Task: estimate the r2SCAN meta-GGA result for Ba3ZrF10 (space group Cmcm, No. 63).
Answer: phonon entropy Sph(50 K) 43 J/(mol K), phonon entropy Sph(100 K) 127 J/(mol K), phonon entropy Sph(200 K) 283 J/(mol K), phonon entropy Sph(298 K) 400 J/(mol K), phonon entropy Sph(600 K) 629 J/(mol K) and phonon entropy Sph(1000 K) 804 J/(mol K)

Task: estimate the r2SCAN+rVV10 result for MgInGaTe4 (space group I-4).
Answer: phonon entropy Sph(50 K) 56.0 J/(mol K), phonon entropy Sph(100 K) 128.1 J/(mol K), phonon entropy Sph(200 K) 229.6 J/(mol K), phonon entropy Sph(298 K) 294.7 J/(mol K), phonon entropy Sph(600 K) 414.4 J/(mol K) and phonon entropy Sph(1000 K) 502.6 J/(mol K)

Q: What does r2SCAN meta-GGA give for β-hafnium oxide phosphate (Hf2O(PO4)2)?
A: The phonon entropy Sph(50 K) is 13 J/(mol K), the phonon entropy Sph(100 K) is 53 J/(mol K), the phonon entropy Sph(200 K) is 144 J/(mol K), the phonon entropy Sph(298 K) is 221 J/(mol K), the phonon entropy Sph(600 K) is 396 J/(mol K) and the phonon entropy Sph(1000 K) is 547 J/(mol K).

Task: estimate the r2SCAN meta-GGA result for V2Cr2C3 (space group C2/m, No. 12).
Answer: phonon entropy Sph(50 K) 2.1 J/(mol K), phonon entropy Sph(100 K) 16.8 J/(mol K), phonon entropy Sph(200 K) 61.6 J/(mol K), phonon entropy Sph(298 K) 105.0 J/(mol K), phonon entropy Sph(600 K) 204.4 J/(mol K) and phonon entropy Sph(1000 K) 288.4 J/(mol K)

Measurements on GaSe (P-6m2) find a standard entropy of 71.7 J/(mol K) (298 K, low-temperature calorimetry).
Q: What does r2SCAN+rVV10 give for 2H epsilon-gallium selenide (GaSe)?
A: The phonon entropy Sph(50 K) is 8.8 J/(mol K), the phonon entropy Sph(100 K) is 25.2 J/(mol K), the phonon entropy Sph(200 K) is 52.0 J/(mol K), the phonon entropy Sph(298 K) is 70.0 J/(mol K), the phonon entropy Sph(600 K) is 103.8 J/(mol K) and the phonon entropy Sph(1000 K) is 129.0 J/(mol K).

Q: What does r2SCAN+rVV10 give for RbMnP (space group P4/nmm, No. 129)?
A: The phonon entropy Sph(50 K) is 12.6 J/(mol K), the phonon entropy Sph(100 K) is 37.5 J/(mol K), the phonon entropy Sph(200 K) is 77.7 J/(mol K), the phonon entropy Sph(298 K) is 104.7 J/(mol K), the phonon entropy Sph(600 K) is 155.4 J/(mol K) and the phonon entropy Sph(1000 K) is 193.2 J/(mol K).

Q: What does r2SCAN meta-GGA give for Cs2MgH4 (space group Pnma)?
A: The phonon entropy Sph(50 K) is 43.4 J/(mol K), the phonon entropy Sph(100 K) is 86.1 J/(mol K), the phonon entropy Sph(200 K) is 145.6 J/(mol K), the phonon entropy Sph(298 K) is 189.0 J/(mol K), the phonon entropy Sph(600 K) is 283.5 J/(mol K) and the phonon entropy Sph(1000 K) is 364.0 J/(mol K).

Task: estimate the r2SCAN meta-GGA result for B2 VMn.
Answer: phonon entropy Sph(50 K) 1.6 J/(mol K), phonon entropy Sph(100 K) 10.8 J/(mol K), phonon entropy Sph(200 K) 33.6 J/(mol K), phonon entropy Sph(298 K) 50.8 J/(mol K), phonon entropy Sph(600 K) 83.8 J/(mol K) and phonon entropy Sph(1000 K) 109.0 J/(mol K)